orthorhombic LaCrSe3 (Pnma, no. 62), T = 300 K | r²SCAN | ω at 50% κ_ph accumulation (100 nm grains) 68 cm^-1 | ω at 90% κ_ph accumulation (100 nm grains) 128 cm^-1
monoclinic BaLaF5 (C2/c, no. 15) | G0W0@HSE06 | minimum direct G0W0 band gap (HSE06 starting point) 11.53 eV | minimum direct gap minus fundamental gap (G0W0 on HSE06) 0.03 eV
monoclinic Sr2Y2Al3TaO12 (Pc, no. 7) | r²SCAN | magnetic moment per atom 0.00 Bohr magnetons per atom
orthorhombic Ba2BiScS5 (Cmc21, no. 36) | r2SCAN+rVV10 | m_e* 1.10 m_0
rhombohedral LaAlO3(01-12)/cubic SrTiO3(100) heterostructure, fit 3 | r2SCAN+rVV10 with dielectric-dependent hybrid r2SCAN band edges (remark: this method missed its lab check) | valence band discontinuity ΔE_v (positive if higher in LaAlO3) 0.10 eV | conduction band discontinuity ΔE_c (positive if higher in LaAlO3) 2.54 eV; vs experimental value: the interface of SrTiO3 with LaAlO3: valence band offset = 0.15 eV (LaAlO3's edge is the higher)
tetragonal NaMgSb (P4/nmm, no. 129) | PET-OMat-S (machine-learned potential) | cell volume per atom 28.0 Å³ per atom; vs experimental value: volume = 27.57 Å³/atom (diffraction)
cubic NaBaIrH6 (F-43m, no. 216) | HSE | computed largest E_g near the Fermi energy 4.551 eV | computed E_gap (HOMO-LUMO) 4.551 eV
KrF3 (P21/c), at 1.5 GPa | GW (G0W0@PBEsol) | computed minimum direct band gap 6.204 eV
ScCoPdIn (F-43m) | r2SCAN+SOC | magnetic anisotropy energy density -0.44 MJ/m³
trigonal SrCaPd2P2 (P-3m1, no. 164) | r²SCAN | per-atom electron population of the occupied Pd(4d) states 9.4 | occupied Pd 4d band centre relative to E_F -3.17 eV | per-atom electron population of the occupied P(3p) states 4.3 | occupied P 3p band centre relative to E_F -2.75 eV
InAl2As3 (Pmn21) | GGA-PBEsol (remark: doubtful) | ⟨ε_∞⟩ 11.17 | mean long-wavelength refractive index 3.343
monoclinic Ag2BiScSe4 (P2/m, no. 10) | r²SCAN | principal EFG component V_zz at the Bi site 2.27 ×10²¹ V/m² | EFG asymmetry (Bi) 0.65 | magnitude of the Bi quadrupole coupling constant 23.2 MHz | position of the highest-frequency peak in the bismuth NQR spectrum 3.73 MHz | principal EFG component V_zz at the Sc site 0.52 ×10²¹ V/m² | EFG asymmetry (Sc) 0.29
monoclinic AlBiS2 (P2/c, no. 13) | HSE | DOS near E_F (about ±0.2 eV) 0.093 states/eV per atom
tetragonal ZrNbTc2 (P4/mmm, no. 123) | r²SCAN | enthalpy of formation -0.43 eV atom⁻¹
rhombohedral ordered Mg0.5Cd0.5S (R-3m, no. 166) | r²SCAN | cell volume per atom 18.9 Å³ per atom
tetragonal Mg4Pd3In8 (P-4m2, no. 115) | r²SCAN | lightness (L*) 93 | a* value 0.00 | b* value 2 | metric chroma C*_ab 2
orthorhombic Pd2Si (Pnma, no. 62) | HSE | computed E_gap 0.00 eV; vs experimental value: Pd2Si (P-62m): band gap = 0 eV (a metal, no gap)
SiP, sheet | vdW-DF3-opt1 | ionization energy 6.17 eV
triclinic Re4Al11 (P-1, no. 2) | r²SCAN | cell volume per atom 15.1 Å³ per atom
rhombohedral CsPt2S3 (R-3m, no. 166) | HSE | computed lowest direct bandgap 2.20 eV | computed SOC-corrected band gap 2.07 eV | computed direct gap E_g,dir with spin-orbit coupling included 2.07 eV
rhombohedral Sc4Rh2CuGa (R-3m, no. 166) | r²SCAN | per-atom electron population of the occupied Sc(3d) states 1.8 | occupied Sc 3d band centre relative to E_F -2.23 eV | per-atom electron population of the occupied Rh(4d) states 8.4 | occupied Rh 4d band centre relative to E_F -2.74 eV | per-atom electron population of the occupied Cu(3d) states 9.7 | occupied Cu 3d band centre relative to E_F -3.37 eV
MgAu8Ga2 (P-1), neutral Ga interstitial, 33-atom cell, from the pure elements | HSE (remark: doubtful: it includes the strain energy of another functional's geometry) | defect formation energy 1.05 eV
tetragonal YNb2Pd9 (P4/mmm, no. 123) | r2SCAN+SOC | spin magnetization 0.07 T
V2Ru3 (I4/mmm) | PET-OMat-S (machine-learned potential) | lowest Γ-point phonon frequency excluding acoustic modes (imaginary reported as negative) 70.69 cm^-1